RuPa (Cmcm); DFT (PBEsol); αK_T (PBEsol, 300 K): 3.78 MPa/K; abs(mean α<sub>L</sub>) (PBEsol, 300 K): 8.0 10⁻⁶/K
tetragonal rutile tin dioxide, at 12 gigapascals; DFT (PBE); theoretical VBM–CBM gap: 1.25 eV; vs experiment: SnO2 (P42/mnm): band gap = 3.5 eV (n-type electrode)
RhBr<sub>2</sub>Cl (Fddd); HSE06 hybrid DFT; theoretical E<sub>g</sub> (direct): 2.95 eV
Mn<sub>2</sub>SmSiC (Cmcm); DFT (PBE); ρ: 7.03 g/cc; energy relative to competing phases: -56 meV/atom; density of states at the Fermi energy: 0.59 per eV per atom
MoTaN<sub>2</sub> (Imm2); DFT (PBEsol); lowest zone-centre optic mode frequency (negative when imaginary): 200.5 1/cm; electron-phonon coupling constant λ: 0.528; electron mean free path λ (300 K): 5.645 nm
cristobalite-type boron phosphate (I-4), ε<sub>biax</sub> = +3% in the (100) plane, all other strains zero; PET-OMAD-S+D3(BJ) (machine-learned potential); E<sub>strain</sub>: 11.27 meV/atom; avg. in-plane stress (+ = tension): 5.547 GPa
rutile (titanium dioxide); DFT (PBEsol) (remark: doubtful); ε<sub>s</sub>: 446.7; vs experiment: static permittivity = 114 (rutile, pigment)
bismuth oxyfluoride (P-43m); DFT (PBEsol); cell volume per atom: 15.0 Å^3/atom; vs experiment: BiOF (P4/nmm): volume = 14.57 Å³/atom (diffraction)
alpha-LiFeO2-type lithium indium oxide; HSE06@PBE; theoretical VBM–CBM gap: 3.27 eV; vs experiment: band gap = 4.0 eV (tetragonal, powder, UV-vis diffuse reflectance)
CsF3 (I4/mcm); r2SCAN meta-GGA; formation energy: -1.56 eV atom⁻¹
Sc<sub>5</sub>Lu<sub>6</sub>TlO<sub>18</sub> (Pm); HSE06 hybrid DFT; theoretical E<sub>g</sub> (with SOC): 3.85 eV; ρ: 8.00 g/cc; energy relative to competing phases: 62 meV/atom
LiIO<sub>2</sub>F<sub>2</sub> (Pnna); r2SCAN meta-GGA; cell volume per atom: 13.5 Å^3/atom
CdTe, doped with 10^16.5 cm⁻³ P, grown at 700 °C with anion share 0.6; HSE (33% exact exchange) defect energies in mass action; base-10 logarithm of the hole concentration per cm³: 16.50; supersaturation (μ − μ<sub>sat</sub>): -0.259 eV
IrLaSi<sub>2</sub> (Cmcm); r2SCAN meta-GGA; magnetic moment per atom: 0.00 Bohr magnetons per atom
tritin octafluoride (C2/m); HSE06 hybrid DFT; theoretical VBM–CBM gap: 4.62 eV
GaMn<sub>3</sub>B (Pm-3m); r2SCAN meta-GGA; magnetic moment per atom: 1.93 Bohr magnetons per atom